Computed values

* tetragonal pentaerythritol (C5H12O4): r²SCAN+rVV10 average electron effective mass 0.84 m0
* Ag2BeGeS4 in I-4: r²SCAN+D3(BJ)-ATM average electron effective mass 0.24 m0
* Br6K2Nb in P21/c: r²SCAN+rVV10 average electron effective mass 3.90 m0
* GaInO4Zn in R3m, (10-10) in-plane biaxial strain of +1.5%: DFT-PBEsol average electron effective mass 0.18 m0; vs experiment: unstrained GaInO4Zn (R-3m): electron mass 0.2 m_e (Seebeck coefficient against carrier density)